Simulation summary

Crystal	Space group	Case	Functional	Remark	Calculated band gap [eV]	measured
InZn2LiTe4	I-42m, #121	-	DFT-HSE06	-	2.26	-
NbTaV2C4	P2/m, #10	-	DFT-r2SCAN	-	0.00	-
rocksalt ZrC	Fm-3m, #225	-	DFT-r2SCAN	-	0.00	-
RbCmS2	P63/mmc	-	DFT-HSE06	-	3.12	-
InMgLiF6	P321, #150	-	DFT-HSE06	-	7.67	-
PuNaBr4	C2/m, #12	-	r2SCAN+rVV10	-	1.07	-
B5P2As2Sb	R3m, #160	-	DFT (LDA)	-	0.43	-
full-Heusler Fe2TiSi	-	-	HSEsol	-	1.90	Fe2TiSi (full Heusler L2_1, Fm-3m): band gap = 0.4 eV (film, 300 K, optical absorption)
BeSr2O3	C2/c, #15	-	DFT-HSE06	-	5.20	-
Al2SrO4	C2, #5	-	DD-RSH-CAM	-	8.29	Al2SrO4 (P21): band gap = 6.5 eV
IrAlO3	R3c, #161	-	DFT-r2SCAN	-	2.53	-
Ba3AgFe2O9	P-3m1	-	DFT-HSE06	-	0.00	-
Ag2CdSiS4	Pmn21	-	DFT (LDA)	-	0.87	band gap = 2.56 eV (powder, diffuse reflectance)
BaTeF6	P21, #4	-	DD-RSH-CAM with spin-orbit coupling	-	8.43	-
Co8Mo	I4/mmm, #139	-	PBEsol+SOC	doubtful	0.00	-
GaCu2BaS4	I-42m, #121	-	DFT-r2SCAN	-	0.00	-
HgMg3Se4	P-43m, #215	on the lattice of Mg3HgS4	DFT-r2SCAN	-	2.23	-
CO2	P212121	-	optB86b-vdW	-	4.55	-
NiFePa2O8	I-4	-	DFT-HSE06	-	2.47	-
ZnTe	Pmmn, #59	-	DFT-r2SCAN	-	1.73	ZnTe (cubic, F-43m): band gap = 2.25 eV (300 K)
Ni5RhWTa	Amm2, #38	-	DFT-PBEsol	-	0.00	-
PaAgCa2S5	Cmc21, #36	-	r2SCAN+rVV10	-	1.54	-
Sn2PdCa	Cmcm, #63	-	DFT-r2SCAN	-	0.00	-
BaSrPdAu	F-43m	-	DFT-r2SCAN	-	0.00	-
Am6NiSi2S14	P3, #143	-	DFT-HSE06	-	1.19	-
FeCa3LiO6	R-3c, #167	-	DFT-HSE06	-	2.78	-
SrZnCl4	I41/a	-	r2SCAN+rVV10	-	5.21	-
ThAl2CaO6	Pmc21, #26	-	TASK	-	5.60	-
Al3Cu2	P-3m1, #164	-	WC	-	0.00	-
V2MnO6	P-31m, #162	-	DFT-HSE06	-	1.66	V2MnO6 (C2/m): band gap = 1.31 eV (powder, diffuse reflectance)
ZnSn0.375Ge0.625P2	I-42d	random alloy	DFT-HSE06	-	1.89	-
Sc4Sr3O9	R3, #146	-	DD-r2SCANH	-	5.97	-